Calculated properties

formula  symmetry  system  theory  calculated band-gap energy [eV]  experiment
Mo2Cr3C2  C2/m, no. 12  +1.2% axial strain in the [100] direction  MS-PBEl  0.00  -
NiCuAl4  P3m1, no. 156  -  hybrid DFT (HSE06)  0.00  -
Co4Rh5  I4/mmm, no. 139  -  DFT (r2SCAN)  0.00  -
Bi8Te9  R-3m, no. 166  -  r²SCAN+rVV10  0.00  -
marcasite-type RuAs2  Pnnm, no. 58  using the r²SCAN-relaxed structure  mBJ  0.55  band gap = 0.69 eV (powder, temperature-dependent resistivity)
Ta5Ru  Cmmm, no. 65  ε = +4.5% along [100], all other strain components zero  hybrid DFT (HSE06)  0.00  -
BaRuAs  P4/nmm, no. 129  -  r²SCAN+rVV10  0.00  -
YPt2In  P6_3/mmc, no. 194  -  r²SCAN+rVV10  0.00  -
Cu2ZnSnS4  I-42m  -  hybrid DFT (HSE06)  1.16  -
MgLaCu2Al(1 0 0) surface  I-4m2, no. 119  film thickness 8.3 Å  DFT (LDA)  0.00  -
CrRhPt  I4mm, no. 107  -  DFT (r2SCAN)  0.00  -
CrSBr  Pmmn, no. 59  -  GW (G0W0@HSE06)  2.77  optical gap = 1.34 eV (295 K, exciton resonance from polarised reflectance)
In3AlP3Sb  Pmm2  -  r²SCAN0  2.15  -
SrPbGe2O6  Fm-3m, no. 225  -0.75% axial strain in the [111] direction  DFT-PBEsol  0.00  -
FeCr3N4  P4/mmm  -  DFT (r2SCAN)  0.13  -
Cs4GeSe4  P-43n, no. 218  -  hybrid DFT (HSE06)  3.05  -
RbNaTiS3  Cmcm, no. 63  -  hybrid DFT (HSE06)  2.27  -
GaAl2As2Sb  I-4m2  +2.25% uniaxial strain along [100]  evGW@r²SCAN  1.73  -
alpha-BaZn2As2  Pnma  -  hybrid DFT (HSE06)  0.78  BaZn2As2 (tetragonal ThCr2Si2-type (beta), I4/mmm): band gap = 0.23 eV (ceramic, four-probe dc conductivity)
rock-salt RbCl  Fm-3m, no. 225  structure relaxed with r2SCAN+rVV10  DD-r²SCANH with spin-orbit coupling  8.67  band gap = 8.2 eV (rocksalt, 80 K, direct, Γ15(3/2)-Γ1 interband threshold, optical absorption)
Bi6Cu3S10I  Pnma, no. 62  -  r²SCAN0  2.23  -
BaSnGe  Pnma, no. 62  -  DFT (r2SCAN)  0.64  -
ordered Rb1.5K0.5USe3  C2/m, no. 12  -  hybrid DFT (HSE06)  2.45  -
C22H18N4O2  P-1  -  hybrid DFT (HSE06)  2.43  -